DFT results

Crystal  Space group  System  Functional  Result  experiment
ReFr₂Cl₆  Fm3̄m  -  r²SCAN+rVV10  mean field temperature 12 K; Curie Weiss temperature -35 K; magnon bandwidth 4.1 meV; fastest magnon speed 3.2 km/s  -
Zr4C2Bi  R-3m  -  r2SCAN meta-GGA  wavelength (dip in reflectance) 480 nm; reflectance (dip in reflectance) 36 %  -
Mn₂Tl₃Cl₇  I4/mmm  -  HSE06 hybrid DFT  sizes of the largest moments within atomic spheres (Mn) 4.43 μB  -
silicon monoselenide  R3m  -  HSE06 hybrid DFT  calculated band gap 0.15 eV  -
half-Heusler zirconium nickel stannide  -  -  r²SCAN0  volume 18.7 Å³ per atom  volume = 19.04 Å³/atom (diffraction)
Y3Ir2Zn9  Immm  -  r2SCAN meta-GGA  absorption of a small sphere in water (400 to 700 nm) 21 μm²/μm³; absorption of a small sphere in water (700 to 1350 nm) 4.4 μm²/μm³  -
calcium borohydride diammoniate  Pbcn  (100) facet, 2 H (out of 3 H) termination above H, HB (out of NH₂B), NH (out of NH₂B), H, H (out of 3 H) and Ca  r²SCAN+rVV10  empty surface states below conduction bottom 0.19 eV; tensile surface stress averaged over directions 0.1 N/m  -
TiCaSrO₄  P4/nmm  -  r2SCAN meta-GGA  energy of formation -3.36 eV per atom  -
CuAuNi₂  P4/mmm  -  DFT (PBEsol)  elastic constant C12 167.7 GPa; elastic constant C13 173.0 GPa; elastic constant C33 251.4 GPa; elastic constant C44 105.2 GPa; largest spin moment on one atom 0.362 μB; Poisson's ratio (Hill average) 0.343  -
F-43m AlSb(110) on I-42d CuAlTe2(110)  -  -  r²SCAN+rVV10  work of separation 1.23 J/m²; shortest distance across 2.51 Å; interface dipole -0.01 eV  -
NiNb3Se6  P6322  (10-11) surface, ending in Se over Se, Nb, Se, Se, Nb, Se, Se, Nb, Se and Ni  r2SCAN meta-GGA  work function 5.06 eV  -
C₈H₆FNO  P2₁  -  r²SCAN + SOC  valence spin splitting 0.00 meV; conduction spin splitting 0.00 meV  -
MnFeAl12  Amm2  -  r2SCAN meta-GGA  bulk modulus 104 GPa  -
Al₃Co₂La  Cmcm  -  r²SCAN + SOC  orbital moments (spins along a, Co) 0.064 μB; orbital moments (spins along b, Co) 0.067 μB  -
PtTiCa  P4/nmm  -  r2SCAN meta-GGA  states at the Fermi level 0.81 per eV per atom  -
magnesite (magnesium carbonate)  -  -1.5% biaxial strain in the (0001) plane  DFT (PBEsol)  lowest optical phonon at the zone centre (negative if imaginary) 211.9 cm⁻¹  -